DFT results

Compound  Space group  Case  Functional  Remark  Formation energy per atom [eV/atom]  experiment
CsGaCl3  P-1  -  r2SCAN+rVV10  -  -1.81  -
Cs2Ge3S8Zn  P2_1/c, #14  -  HSEsol  it relaxed far from the starting structure  -0.83  -
GaLi2Te4Y  I-4, #82  -  HSE  doubtful: it includes the strain energy of another functional's geometry  -1.01  -
NbTeS4  C2/m  -  r2SCAN+rVV10  doubtful: it includes the strain energy of another functional's geometry  -0.54  -
C2LaO6Rb  C2/c, #15  -  r²SCAN  -  -2.31  -
CuTlSe2  I-42d  -  GGA-PBEsol  -  -0.21  formation enthalpy = -97.91 kJ/mol (298 K, EMF with Cu4RbCl3I2 solid electrolyte)
RaSi5PN9  Cm  -  r²SCAN  -  -1.22  -
K3NaFe2O8  P-3m1  -  r2SCAN+U  -  -1.39  -
ordered ZrGa1.5Al1.5  Pmmm, #47  -  r²SCAN  -  -0.49  -
Ag2GeSe2Te  Imm2, #44  -  GGA-PBEsol  -  -0.11  -
CuF6GaTl  C2, #5  -  r2SCAN+U  -  -2.37  -
KO2Pr  R-3m, #166  -  r²SCAN  -  -2.79  -
Ge2Te5  C2/m, #12  -  PET-OMat-S (machine-learned potential)  -  -0.01  -
CoN2Sr2  I4/mmm, #139  -  r²SCAN  -  -0.69  -
Er3K3NpS8  R-3m, #166  -  r2SCAN+rVV10  -  -2.12  -
1:2 ordered perovskite barium magnesium tantalate  -  -  r²SCAN  -  -3.28  -
La4Rh2Zn5  P2/m, #10  -  r²SCAN  -  -0.45  -
CuN2Ti  Pnma, #62  -  GGA-PBEsol  -  -0.70  -
AgAsBa6  P-31c, #163  -  r²SCAN  -  -0.43  -
Al9Ba3CsMg7N16  P1, #1  -  r²SCAN  -  -1.19  -
Ir2GaAl3  Pmc21  -  r²SCAN  -  -0.75  -
L21 AlHfNi2  -  -  r²SCAN  -  -0.64  formation enthalpy = -232.8 kJ/mol (high-temperature direct synthesis calorimetry)
HgKSb  P6_3/mmc, #194  -  r2SCAN+rVV10  -  -0.45  -
bixbyite-type samarium oxide  -  without spin polarization  HSE  -  -3.57  Sm2O3 (cubic C-type, Ia-3): formation enthalpy = -1827.4 kJ/mol (298.15 K)
Cd2P2Sr  P-3m1, #164  -  r²SCAN  -  -0.75  -
Zn4Pb3Se3Te4  R3m  -  r²SCAN  -  -0.48  -
Br6GeRbSc  P312, #149  -  DFT-LDA  -  -1.64  -
ruthenium sesquisilicide  Pbcn, #60  -  r2SCAN+rVV10  -  -0.63  -
Co8Ga3SiTa3Ti  Pm-3m, #221  -  r²SCAN  -  -0.43  -
Al5RhY  P4/mmm, #123  -  r²SCAN  -  -0.67  -
O24SbSc7Y8  P1, #1  without spin polarization  r2SCAN0  -  -3.71  -
GeS4Sr2  Pnma, #62  -  r2SCAN+rVV10  -  -1.63  -